Calculated properties

LaCo in R-3m by r2SCAN+rVV10 -> field gradient Vzz (La) 2.12 ×10²¹ V/m², field gradient's asymmetry (La) 0.00, quadrupole coupling size (La) 10.5 MHz, highest NQR line (La) 2.26 MHz, field gradient Vzz (Co) 4.52 ×10²¹ V/m², field gradient's asymmetry (Co) 0.00
LaZn2Si2 in P4/mmm by r2SCAN -> interband ε2 (0.5 eV) 22, interband ε2 (0.75 eV) 29, interband ε2 (1 eV) 29, interband ε2 (1.25 eV) 32, interband ε2 (1.5 eV) 36, interband ε2 (2 eV) 25
monoclinic Ir₄Si₅ in P2₁/m, free holes by r2SCAN with spin–orbit coupling (remark: The undoped crystal's own electrons and holes change the coefficient by 10 μV/K or more up to 10²¹ per cm³ at 300 K, up to 10²¹ at 600 K and up to 10²¹ at 900 K, and the second set's often at heavier doping and lower temperature too. Those values, of which some even have their sign reversed, hang on the overlap, and on giving electrons and holes the same relaxation time. HSE06 gives these bands no gap) -> Seebeck coefficient at 300 K (doping 1e+18 per cm³) -1 μV/K, Seebeck coefficient at 300 K (doping 1e+19 per cm³) -1 μV/K, Seebeck coefficient at 300 K (doping 1e+20 per cm³) -1 μV/K, Seebeck coefficient at 300 K (doping 1e+21 per cm³) -3 μV/K
Pbca PdS2(001) on P-4m2 AlInP2(112) [zincblende (110)], fit 2 by r2SCAN+rVV10 with HSE06 band edges -> valence offset (film less substrate) 0.850 eV, conduction offset (film less substrate) -0.431 eV
monoclinic Ba₂GaSbO in P2₁/m, T = 300 K by r2SCAN+rVV10 -> frequency below which heat is carried in 100 nm grains (50%) 48 cm-1, frequency below which heat is carried in 100 nm grains (90%) 102 cm-1
body-centered cubic Au by OFR2 -> volume 17.2 Å³/atom; vs measured: Au (Fm-3m): volume = 16.96 Å³/atom (diffraction)
monoclinic Pb₂Te₂O₇ in Cm by r2SCAN -> electron density of states mass 1.4 m_e, effective density of conduction states at 300 K 4.2e+19 per cm³, distance to the next conduction band 1.15 eV, hole mass 3.2 m_e, hole density of states mass 4.7 m_e, effective density of valence states at 300 K 2.5e+20 per cm³
monoclinic Cu₂Ge₃Te₄ in C2/m by r2SCAN+rVV10 -> electron mass (normal to the bc plane) 0.099 m_e, electron mass (along b) 0.22 m_e, electron mass (along c) 0.69 m_e
monoclinic SnGeSi in C2/m by r2SCAN -> computed band gap 0.21 eV
TaNiAs2 in P-3m1 by r2SCAN -> plasma frequency 5.15 eV, rms Fermi velocity 5.72 ×10⁵ m/s, resistivity times mean free path 11.1 ×10⁻¹⁶ Ω m², lowest plasma frequency 4.84 eV, highest plasma frequency 5.74 eV, resistivity times mean free path along best axis 9.30 ×10⁻¹⁶ Ω m²
trigonal NaNb₆Se₈ in P-3 by r2SCAN+rVV10 -> volume 20.3 Å³/atom
triclinic Y₃₆Mo₅TeO₇₂ in P-1 by HSE06 -> computed band gap 3.66 eV